Computed values

r²SCAN run on CeCo2Ge2 (I4/mmm) finished: formation energy = -0.5 eV per atom
r²SCAN+rVV10 run on CoGeMoSe6 (No. 1) finished: formation energy = -0.4 eV per atom
PBE0 run on dwornikite (NiSO4·H2O) finished: formation energy = -1.4 eV per atom
r²SCAN run on Sc3Pb2N2 (No. 166) finished: formation energy = -1.3 eV per atom
r²SCAN run on Mg3BiI3 (No. 6) finished: formation energy = -0.9 eV per atom
GGA-PBE run on Mg3(BO3)2 (Pnnm) finished: formation energy = -2.6 eV per atom
r²SCAN+rVV10 run on C8H4Br6 (No. 14) finished: formation energy = 0.1 eV per atom
r²SCAN+U run on NiPtGeO6 (P-31c) finished: formation energy = -1.1 eV per atom
r²SCAN run on CaY2Ni4In2 (C2/m) finished: formation energy = -0.4 eV per atom
r²SCAN run on AlGa3S2Se4 (Cm) finished: formation energy = -0.8 eV per atom
r²SCAN-L run on Sc3NiGa3Si2 (No. 189) finished: formation energy = -0.7 eV per atom
HSE run on ZrCuSiAs-type LaZnAsO finished: formation energy = -2.0 eV per atom
r²SCAN+rVV10 run on ruthenia (RuO2) (No. 136) finished: formation energy = -1.2 eV per atom [observed: formation enthalpy = -305 kJ/mol, or -1.054 eV/atom]
r²SCAN run on FePd4ZnGa2 (P4/mmm) finished: formation energy = -0.5 eV per atom
r²SCAN+rVV10 run on Y2TiSnO7 (No. 74) finished: formation energy = -3.3 eV per atom
GGA-PBEsol run on La2RhIn4Pb2 (I4/mmm) finished: formation energy = -0.5 eV per atom
r²SCAN run on LaFeSn3 (No. 107) (remark: doubtful: it includes the strain energy of another functional's geometry) finished: formation energy = -0.3 eV per atom
HSE run on HfSnO4 (No. 13) finished: formation energy = -2.6 eV per atom
r²SCAN+rVV10 run on Sr3Rh2Bi4 (No. 12) finished: formation energy = -0.7 eV per atom
r²SCAN+rVV10 run on BaGaAs (No. 12) finished: formation energy = -1.0 eV per atom
MS2 run on YGa2 (No. 191) finished: formation energy = -0.7 eV per atom [observed: formation enthalpy = -204.3 kJ/mol (powder, high-temperature direct synthesis calorimetry)]
r²SCAN run on Nb4InC2N (No. 187) finished: formation energy = -0.7 eV per atom
r²SCAN run on ordered Hf0.5Zr1.5Re3Zn (No. 156) finished: formation energy = -0.4 eV per atom
GGA-PBEsol run on Sc2InYN4 (No. 12) finished: formation energy = -1.4 eV per atom